With DFT-r2SCAN, we obtain for the (10-1) surface of Ba2ZnPN (space group P21/m) a surface semilocal ionisation energy of 1.98 eV and a surface semilocal electron affinity of 1.03 eV.

With DFT-r2SCAN, we obtain for NaCa4 (space group P6_3/mmc, No. 194) a phonon-limited resistivity at 300 K of 9.9 μΩ cm.

Calculations on CdGeN2 (space group Pca21) (start: r²SCAN) with G₀W₀@r²SCAN yield a least direct gap by G0W0 from r2SCAN of 2.27 eV and an excess of the least direct gap over the band gap by G0W0 from r2SCAN of 0.04 eV.

Calculations on a two-dimensional crystal of Ta2Mo2O11 (space group R-3m, No. 166) (1L) with PBE+D3(BJ) yield a cleavage energy of 0.47 J/m2.

Calculations on YCu (space group Pm-3m, No. 221) with DFT-PBE yield an energy of formation of -0.26 eV/atom. Measurements on YCu (Pm-3m) find a formation enthalpy of -39 kJ/mol.

With DFT-HSE06, we obtain for Zn3Ga2Si3N8 (space group P-4, No. 81) a calculated least direct gap of 4.30 eV.

With DFT-PBEsol, we obtain for Ba3MgS4 (space group Pm-3m, No. 221) a bulk modulus of 50 GPa.

Calculations on a two-dimensional crystal of WSSe (space group R3m, No. 160) (number of layers: 4) with PBE+D3(BJ) yield a cleavage energy of 0.67 J/m2.

Calculations on CaBeSi2 (space group Cmcm, No. 63) with vdW-DF-cx yield a net moment of 0.00 μB/atom.

With the learned potential PET-OMATPES, at its own relaxed structure and not DFT's, we obtain for SrNiC2N2 (space group C2/m, No. 12) a volume in a learned potential, at its own relaxed structure of 18.42 Å³ per atom, a formation energy in a learned potential, at its own relaxed structures of -0.279 eV per atom and an energy above rivals in a learned potential, at its own relaxed structures of 367 meV per atom.

Calculations on GeC7 (space group P-43m, No. 215) with DFT-PBEsol yield a shear modulus (Hill average) of 321.0 GPa, a Young's modulus (Hill average) of 730.1 GPa, a highest zone-centre vibration of the computed cell of 1202 cm⁻¹, an energy of mixing from Ge and C in the Fd-3m structure of 683.9 meV/atom, a Poisson's ratio (Hill average) of 0.137 and a Vickers hardness (empirical estimate) of 48.47 GPa.

Calculations on zinc-blende GaP (space group F-43m) (-0.75% biaxial strain in the (001) plane) with DFT-PBEsol yield a hole mass (harmonic mean over directions) of 0.209 m_e, an energy relative to the unstrained cell of 1.123 meV/atom and a mean in-plane stress, positive in tension of -1.093 GPa. As measured, unstrained GaP (F-43m) has a hole mass of 0.6 m_e (single value).

With DFT-PBE, we obtain for Sc2Nb2AuAg (space group P1, No. 1) (ordered P1 structure) a density of 8.224 g/cm³, a mean distance to the nearest neighbour of 2.851 Å, a lattice constant a of 6.228 Å, a lattice constant b of 6.435 Å and a lattice constant c of 6.947 Å.

With DFT-r2SCAN, we obtain for AgMg2InS4 (space group Pmn2_1, No. 31) a net moment of 0.00 μB/atom.

With DFT-r2SCAN, we obtain for KNaSO4 (space group P3m1, No. 156) a net moment of 0.00 μB/atom.

Calculations on LiB (space group R-3m, No. 166) with DFT-r2SCAN yield a density of 1.14 g/cm³, an energy above competing phases of 318 meV/atom, a cohesive energy of 3.80 eV/atom and a states at Fermi level of 0.21 per eV per atom.

With DFT-r2SCAN, we obtain for Ca5Ge3 (space group I4/mcm) an energy of formation of -0.73 eV/atom.

Calculations on LaRhGa3 (space group I4mm, No. 107) with PET-OMat-S (machine-learned potential) (remark: without LO-TO splitting) yield a top optical phonon of 231 cm-1.

Calculations on ZrSnSe2S2 (space group P2/m, No. 10) (m/n superlattice, m = 2, n = 2) with PBE+D3(BJ) yield a volume of 24.0 Å³/atom.

With DFT-r2SCAN, we obtain for Ca2Pd6Al11 (space group R-3m, No. 166) a density of 5.30 g/cm³, a cohesive energy of 4.28 eV/atom and a states at Fermi level of 0.33 per eV per atom.

Calculations on L12 LuPt3 (space group Pm-3m) with PET-OMAD-S (machine-learned potential) yield a volume of 16.4 Å³/atom. In the lab, it shows a volume of 16.33 Å³/atom (diffraction).

Calculations on nitratine (NaNO3) with PBE+D3 yield a volume of 12.8 Å³/atom. As measured, it has a volume of 12.48 Å³/atom (293 K, diffraction).

With DFT-r2SCAN, we obtain for SmMgPd (space group P-62m, No. 189) a density of 6.96 g/cm³, an energy above competing phases of -19 meV/atom and a states at Fermi level of 0.74 per eV per atom.

Calculations on MgSnO2(OH)2 (space group P2_1, No. 4) with r²SCAN+rVV10 yield a density of 4.89 g/cm³, an energy above competing phases of 17 meV/atom and a cohesive energy of 4.58 eV/atom.

Calculations on Na4H3I (space group Pm-3m, No. 221) with MS2 yield a volume of 22.3 Å³/atom.

Calculations on Ni2Ga3 (space group P-3m1) with DFT-PBEsol yield a density of states within about 0.2 eV of the Fermi level of 0.273 states/eV per atom, a Drude plasma energy (mean over directions) of 5.507 eV, a Drude plasma energy (in the basal plane) of 5.903 eV, a Drude plasma energy (along c) of 4.614 eV, a resistivity times mean free path, ρλ (mean over directions) of 12.77 10⁻¹⁶ Ω m² and a resistivity times mean free path, ρλ (in the basal plane) of 11.25 10⁻¹⁶ Ω m².

Calculations on BaRu2Ge2 (space group I4/mmm) with DFT-r2SCAN yield a net moment of 0.00 μB/atom.

Calculations on ordered Hf0.5Ti0.5Ru (space group P4/mmm, No. 123) with DFT-r2SCAN yield a density of 11.37 g/cm³, an energy above competing phases of 30 meV/atom, a cohesive energy of 6.73 eV/atom and a states at Fermi level of 0.19 per eV per atom.

Calculations on Ta2W3 (space group R-3m) with LDA (VWN) yield a density of states within about 0.2 eV of the Fermi level of 0.409 states/eV per atom.

Calculations on NbC2 (space group P6/mmm, No. 191) (cell parameters taken from NbB2) with DFT-r2SCAN yield a mean distance to the nearest neighbour of 2.008 Å and a mean distance from the C site to its 3 nearest neighbours of 1.791 Å.

With DFT-r2SCAN, we obtain for Sr2Pd6Sb (space group C2/m, No. 12) an energy of formation of -0.61 eV/atom.

With optB88-vdW, we obtain for a two-dimensional crystal of 3R-TaS2 (number of layers: 3) a cleavage energy of 0.46 J/m2.